Formula & Symmetry & Case & Method & Volume [Å³ per atom] & measured \\
\hline
orthorhombic SmTiN2 & Pmmn & - & r2SCAN & 13.0 & - \\
triclinic C17H17I2N2P & P-1 & - & r2SCAN+rVV10 & 11.4 & - \\
trigonal Sc3SeI4Br3 & P3m1 & - & r2SCAN+rVV10 & 32.9 & - \\
monoclinic Mg2Ni2RhO6 & C2/m & - & r2SCAN+U & 10.0 & - \\
tetragonal Ba2Sr8Mg & P4/mmm & - & r2SCAN & 56.1 & - \\
orthorhombic MnFe2Al3 & Cmmm & - & PBEsol & 14.4 & - \\
SrBi2SnO6 & R3 & - & PBEsol & 15.5 & - \\
cubic RaSrCaFeO6 & F-43m & - & r2SCAN & 13.8 & - \\
TaS2 & R-3m & at 2 GPa & LDA & 17.8 & TaS2 (Fmm2) at ambient pressure: volume 35.06 Å³/atom (diffraction) \\
monoclinic ordered Cd2Sn0.5Si0.5O4 & P2/m & - & HISS & 11.6 & - \\
tetragonal Cs2CaMgBi2 & P-4m2 & - & PET-MAD-S 1.6 (machine-learned potential) & 42.2 & - \\
Ba2Mg0.25Zn0.75TeO6 & Fm-3m & chemically disordered alloy & r2SCAN & 13.5 & - \\
Pr3Ga3Ge2O10S3 & P-62c & - & revPBE+D3 & 15.6 & - \\
Os6B5 & P63/mmc & no spin & r2SCAN & 10.7 & - \\
monoclinic manganese tetraphosphide (MnP4) & C2/c & - & r2SCAN & 14.9 & MnP4 (P-1): volume 14.60 Å³/atom (diffraction) \\
monoclinic ordered Zr0.5Ti1.5CoPb & Pm & - & MS-B86bl & 18.4 & - \\
orthorhombic Cs2CeO3 & Cmc21 & - & HSE06+D3 & 22.8 & - \\
monoclinic BaSr5S6 & C2/m & - & r2SCAN+rVV10 & 28.1 & - \\
Ti4WGe3 & I4/mcm & - & r2SCAN & 15.7 & - \\
HfZrTi2N4 & P2/m & - & r2SCAN & 10.7 & - \\
gamma-P3N5 & Imm2 & no spin & r2SCAN+rVV10 & 9.2 & P3N5 (Imm2): volume 9.25 Å³/atom (diffraction) \\
trigonal CaCuMgF6 & P-31c & - & r2SCAN & 12.7 & - \\
cubic La6Ni6P17 & I-43m & - & r2SCAN & 18.3 & - \\
orthorhombic CaHo2ZrN4 & Fmm2 & - & r2SCAN & 13.9 & - \\